{"compound": "Mg₂MnCl₆", "system": "two-dimensional crystal", "method": "r2SCAN+rVV10", "calculated widest gap near the Fermi level [eV]": 3.156, "calculated gap between filled and empty levels [eV]": 3.156}
{"compound": "InGa₇P₈", "space_group": "I4̄m2", "system": "arsenic-for-phosphorus substitution (next to 4 Ga), 1 in 16", "method": "r2SCAN+D3(BJ)-ATM", "calculated widest gap near the Fermi level [eV]": 1.715, "calculated gap between filled and empty levels [eV]": 1.715}
{"compound": "Fr₂Na₃Br₅", "space_group": "C2/m", "system": "neutral vacant sodium site (6-fold site), 30-atom cell", "method": "r2SCAN", "calculated widest gap near the Fermi level [eV]": 4.448, "calculated gap between filled and empty levels [eV]": 0.000}
{"compound": "β-Li₃TaO₄", "space_group": "C2/c", "system": "rhenium-for-tantalum substitution, 1 in 4", "method": "HSE06", "calculated widest gap near the Fermi level [eV]": 2.358, "calculated gap between filled and empty levels [eV]": 1.879, "net spin moment of the cell [μB]": 2, "expt.": "undoped Li3TaO4 (C2/c): smallest direct gap = 4.85 eV (diffuse reflectance)"}
{"compound": "GaAlCl4", "space_group": "P21/c", "method": "GW (G0W0 from r2SCAN)", "calculated widest gap near the Fermi level [eV]": 6.418, "calculated gap between filled and empty levels [eV]": 6.418}
{"compound": "Cd₂GeAs₄", "space_group": "Pnma", "system": "gallium-for-germanium substitution, 1 in 4", "method": "r2SCAN", "calculated widest gap near the Fermi level [eV]": 0.435, "calculated gap between filled and empty levels [eV]": 0.000}
{"compound": "MnV₂ZrO₆", "space_group": "R3", "system": "neutral hydrogen in an interstitial position, 40-atom cell", "method": "evGW0@r2SCAN", "remark": "doubtful", "calculated widest gap near the Fermi level [eV]": 1.040, "calculated gap between filled and empty levels [eV]": 1.040}
{"compound": "PdGeS₂Se", "space_group": "C2/m", "method": "optB88-vdW", "calculated widest gap near the Fermi level [eV]": 1.028, "calculated gap between filled and empty levels [eV]": 1.028}
{"compound": "SnF₃", "space_group": "C2/c", "method": "HSE06", "calculated widest gap near the Fermi level [eV]": 4.802, "calculated gap between filled and empty levels [eV]": 4.802}
{"compound": "ZrI3", "space_group": "P-31m", "system": "neutral I vacancy, 24-atom cell", "method": "HSE06+D3(BJ)", "calculated widest gap near the Fermi level [eV]": 0.707}
{"compound": "Ca6SnO8", "space_group": "Fm-3m", "method": "evGW0@PBEsol", "calculated widest gap near the Fermi level [eV]": 5.189, "calculated gap between filled and empty levels [eV]": 5.189}
{"compound": "YbBO3", "space_group": "R-3c", "system": "Si substituting for B, 1 in 8", "method": "PBEsol", "remark": "4f levels left out; 4f moments left out", "calculated widest gap near the Fermi level [eV]": 2.492, "calculated gap between filled and empty levels [eV]": 1.073}